Simulation summary

GGA-PBEsol predicts that rock-salt lead telluride (remark: doubtful) has a mean Grüneisen parameter at 300 K of 2.086. When it is measured, the Grüneisen parameter is 2.03 (rocksalt, X-ray diffraction).
GGA-PBEsol gives rock-salt RbBr [Fm-3m] (remark: doubtful) a mean Grüneisen parameter at 300 K of 1.606. Measurements on it find a Grüneisen parameter of 1.37 (298.15 K, thermodynamic).